composition & method & unit cell volume \\
\hline
Ni2P (C22, P-62m, Z = 3) & experiment & 100.6 Å³, or 11.18 Å³ per atom \\
YMn6Sn6 (HfFe6Ge6-type hexagonal, P6/mmm, Z = 1, 300 K, x-ray diffraction) & experiment & 239.7 Å³, or 18.44 Å³ per atom \\
KTaO3 (Pm-3m, 5 atoms per cell, X-ray powder diffraction) & experiment & 63.24 Å³, or 12.65 Å³ per atom \\
Ba2ReO5 (Pnma, Z = 4, diffraction) & experiment & 482.6 Å³, or 15.08 Å³ per atom \\
Pd (Fm-3m, 4 atoms per cell, diffraction) & experiment & 58.85 Å³, or 14.71 Å³ per atom \\
PrVO3 (orthorhombic distorted perovskite, Pnma, 20 atoms per cell, 300 K, Pbnm setting) & experiment & 237.5 Å³, or 11.87 Å³ per atom \\
FeGe (hexagonal B35 (CoSn-type) kagome, undistorted 1x1x1, P6/mmm, 6 atoms per cell, single crystal, 300 K, single-crystal X-ray diffraction) & experiment & 87.57 Å³, or 14.60 Å³ per atom \\
Co2Sc (MgCu2 type, Fd-3m, Z = 8) & experiment & 332.5 Å³, or 13.86 Å³ per atom \\
Tl3PO4 (hexagonal, P63, 16 atoms per cell) & experiment & 309 Å³, or 19.31 Å³ per atom \\
FeO (rock-salt, Fm-3m, 8 atoms per cell) & experiment & 79.51 Å³, or 9.94 Å³ per atom \\
Ni (Fm-3m, 4 atoms per cell, 293 K, diffraction) & experiment & 43.76 Å³, or 10.94 Å³ per atom \\
WS2 (3R, R3m, hexagonal axes, 9 atoms per cell) & experiment & 158.3 Å³, or 17.59 Å³ per atom \\